First-principles data

orthorhombic K3BP2 (#71) was studied in GW (G0W0@r2SCAN), where its calculated band-gap energy equals 3.0 eV. Within r2SCAN+D4, orthorhombic BiTeBr (#62) is found to have an E_f of -0.5 eV per atom. Experimentally, BiTeBr (P3m1) has a formation enthalpy of -127.2 kJ/mol, or -0.4394 eV/atom (298 K, from decomposition vapour pressure data). A (10-13) slab of hexagonal barium silver phosphide (BaAgP) (#194) was studied in PBE, where its surface energy equals 0.6 J/m^2. hexagonal zirconium tantalum carbide (ZrTaC2) (#187) was studied in PBEsol (remark: doubtful), where its ρ(300 K) equals 39 μΩ-cm.